Q: What does r2SCAN give for Hf4Fe2Ga5 (P2/m)?
A: The sizes of spin moments (with spin-orbit coupling, Fe) is 1.39 μB and the net spin moment (with spin-orbit coupling) is 1.64 μB per formula unit.

Q: What does PET-MAD-S 1.6 (machine-learned potential) give for Ca3Ag2Zn (P4/mmm)?
A: The formation energy is -0.27 eV per atom.

Q: What does LDA+U give for the Cu2O3 (0 1 0) surface (Fdd2) (slab thickness = 8.9 Å)?
A: The surface electron affinity is 7.02 eV.

Q: What does r2SCAN give for Ca6Bi2ON (Fm-3m)?
A: The electrons per atom (filled shells, N 2p) is 4.9 and the band centre from the Fermi level (filled shells, N 2p) is -3.56 eV.

Task: estimate the r2SCAN+U+rVV10 result for CsErMnBr6 (P312).
Answer: hole mass (in the ab plane) 6.1 m_e and hole mass (along c) 13 m_e

Task: estimate the HSE06 result for tetragonal SiS2 (I-42d) (+0.5% axial strain in the [100] direction).
Answer: calculated band gap 4.23 eV

Task: estimate the r2SCAN+rVV10 result for K7O2I2Br (I4/mmm).
Answer: field gradient Vzz (O) 0.21 ×10²¹ V/m², field gradient's asymmetry (O) 0.00, quadrupole coupling size (O) 0.128 MHz, highest NQR line (O) 0.039 MHz, field gradient Vzz (I) -0.90 ×10²¹ V/m² and field gradient's asymmetry (I) 0.00

Task: estimate the r2SCAN result for HfZr2TaN4 (P2/m).
Answer: field gradient Vzz (Hf) -1.60 ×10²¹ V/m², field gradient's asymmetry (Hf) 0.67, quadrupole coupling size (Hf) 130 MHz, highest NQR line (Hf) 26.6 MHz, field gradient Vzz (Ta) -2.24 ×10²¹ V/m² and field gradient's asymmetry (Ta) 0.42

Q: What does r2SCAN+rVV10 give for cubic Cu2O(111) deposited on hexagonal MoSe2(0001)?
A: The work of separation is 0.54 J/m², the shortest distance across is 2.60 Å and the interface dipole is 0.55 eV.

Q: What does PBEsol give for KBiSTe (R3m)?
A: The shear modulus (Hill average) is 18.73 GPa, the Young's modulus (Hill average) is 47.31 GPa, the elastic constant C11 is 64.03 GPa, the elastic constant C12 is 19.42 GPa and the elastic constant C13 is 21.00 GPa.

Q: What does r2SCAN give for Li2CuIn (F-43m)?
A: The root-mean-square Fermi velocity is 10.74 10⁵ m/s.

Q: What does r2SCAN give for ZnSc5Se4 (I4/m)?
A: The formation energy is -1.53 eV per atom.

Task: estimate the r2SCAN result for a complex of a barium-on-hafnium substitution and a barium-on-hafnium substitution in monoclinic HfO2 (P21/c) (remark: Ba_Hf–Ba_Hf(-2) has rearranged away from the named sites; the host may rearrange around Ba_Hf(0)).
Answer: binding energy (positive if they attract) (Ba_Hf(-2) + Ba_Hf(0) → Ba_Hf–Ba_Hf(-2)) 1.44 eV

Q: What does r2SCAN+U give for Li2FeSiO4 (Pmn21)?
A: The shear modulus is 48.3 GPa, the Young's modulus is 124 GPa, the Poisson ratio is 0.29, the density is 3.27 g/cm³, the hydrostatic bulk modulus is 93.4 GPa and the universal anisotropy index is 0.34.

Q: What does r2SCAN give for W5NiIr4 (Pmma)?
A: The density is 19.96 g/cm³, the energy above competing phases is 30 meV/atom, the cohesive energy is 7.52 eV/atom and the states at Fermi level is 0.52 per eV per atom.

Task: estimate the r2SCAN result for Y3Ru2Sn3 (C2/m).
Answer: states at the Fermi level 0.50 per eV per atom

Q: What does r2SCAN give for the CaGe2O5 (1 0 0) surface (P-1) (O-terminated, with Ca beneath)?
A: The filled surface states above valence top is 0.66 eV and the tensile surface stress averaged over directions is 2.0 N/m.

Q: What does PBEsol give for NbAg (P4/nmm)?
A: The formation energy is 0.23 eV per atom.

Task: estimate the HSE06 result for a nitrogen-on-oxygen substitution in scheelite-type CaMoO4 (remark: further charges may be stable).
Answer: zero phonon line (electron capture at charge 0) 2.86 eV, relaxation energy (electron capture at charge 0) 1.17 eV, mean phonon energy (electron capture at charge 0) 78 meV, lower bound on the Huang Rhys factor (electron capture at charge 0) 15.0, classical barrier to nonradiative capture (electron capture at charge 0) 0.61 eV and emission peak if radiative (electron capture at charge 0) 1.69 eV

Q: What does r2SCAN shifted to the HSE06 gap give for K2S2O8 (P-1)?
A: The refractive index at 589 nm (at 32° from b) is 1.51, the refractive index at 589 nm (at 46° from a) is 1.52 and the refractive index at 589 nm (at 30° from c) is 1.62.

Task: estimate the r2SCAN+U result for La5W2O12 (C2/m).
Answer: nearest neighbours (W–O) 1.93 Å and nearest neighbours (La–O) 2.41 Å

Q: What does r2SCAN give for the Y3Au2 (1 1 0) surface (P4/mbm) (terminated by 2 Y, with Y beneath and, on the other side, Y-terminated, with Au beneath)?
A: The mean surface energy is 1.22 J/m² and the mean tensile surface stress averaged over directions is 0.6 N/m.

Task: estimate the r2SCAN result for the 119Sn Mössbauer spectrum of Au3In2Sn2 (C2/m).
Answer: isomer shift against CaSnO3 or SnO2 (Sn) 2.42 mm/s, quadrupole splitting (Sn) 1.07 mm/s, field gradient Vzz (Sn) -11.7 ×10²¹ V/m² and field gradient's asymmetry (Sn) 0.79

Q: What does PET-OMAD-S (machine-learned potential) give for BaFBr (Pnma)?
A: The volume is 30.7 Å³ per atom.
Experiment gives BaFBr (P4/nmm) a volume of 25.20 Å³/atom (diffraction).

Q: What does r2SCAN+rVV10 give for AuIn2Te (Pmn21)?
A: The wavelength (dip in reflectance) is 610 nm and the reflectance (dip in reflectance) is 57 %.

Q: What does HSE06 give for Li2Ti2CoRhSn2 (P-4m2)?
A: The calculated band gap is 1.26 eV.

Q: What does HSE06 give for Y2Po3 (R-3m)?
A: The calculated least direct gap is 2.01 eV and the calculated band gap with spin-orbit coupling is 0.56 eV.

Task: estimate the r2SCAN+U result for DyCrTeO6 (P-31c).
Answer: field gradient Vzz (Cr) 0.89 ×10²¹ V/m², field gradient's asymmetry (Cr) 0.02, quadrupole coupling size (Cr) 3.22 MHz, highest NQR line (Cr) 1.61 MHz, field gradient Vzz (Te) 3.06 ×10²¹ V/m² and field gradient's asymmetry (Te) 0.04

Task: estimate the PBEsol result for ZrNbFe2P2 (Pmn21) (+4.5% shear strain between [001] and [010]) (remark: doubtful: the average over energy may be far from the value at the Fermi level itself, and can even change the other way).
Answer: density of states within about 0.4 eV of the Fermi level 0.655 states/eV per atom

Q: What does r2SCAN give for SrMn4Sb12 (Im-3)?
A: The states at the Fermi level is 0.42 per eV per atom.

Task: estimate the r2SCAN+rVV10 result for LiInUSe3 (P21/m).
Answer: energy above hull 111 meV/atom, cohesive energy 4.21 eV/atom, density 6.01 g/cm³ and formation energy with spin-orbit coupling -1.148 eV/atom

Task: estimate the r2SCAN+U result for Pu2ClF6 (Immm).
Answer: electrons per atom (filled shells, F 2p) 5.5 and band centre from the Fermi level (filled shells, F 2p) -5.06 eV